Calculations on Ca4Mg2SbAsBi2 (space group Cm) with DFT-PBEsol (remark: doubtful: the gap is so narrow that the bands may be inverted) yield an average electron effective mass of 0.29 m_e.

As measured, unstrained SnCu3 (Cmcm) has a band gap of 0 eV (metallic, no gap). Calculations on epsilon-SnCu3 (space group Pmmn) ((001) in-plane biaxial strain of +1.6%) with DFT-PBEsol yield a theoretical bandgap of 0.0 eV.

With DFT-r2SCAN, we obtain for ScSrO (space group P2/m) a mean atomic volume of 27 A^3/atom.

Calculations on Li3CuCO7P (space group P2_1/m) with r2SCAN+U yield a modulus of elasticity in shear of 21 GPa and an E-modulus of 59 GPa.

Calculations on AlRh3La2 (space group R-3m) with MACE-MPA-0 (machine-learned potential) yield a GH of 37.91 GPa, an isotropic Young's modulus in the Voigt–Reuss–Hill (VRH) scheme of 102.1 GPa, a C11 of 168.7 GPa, a C12 of 63.72 GPa, a C13 of 81.16 GPa and a C33 of 220.5 GPa.

With DFT-HSE06, we obtain for Ga3Np (space group P4/mmm) (remark: not the ground state) a net magnetization of 0.0 μ_B/atom.

With DFT-r2SCAN, we obtain for HgAg2SiSeS3 (space group Cm) a 46 component of the elastic stiffness tensor in Voigt notation of 0.3 GPa.

With DFT-r2SCAN, we obtain for the (42-1) surface of Gd2MoO6 (space group C2/c) an adsorption energy of intact CH4 (r²SCAN) of -0.30 eV.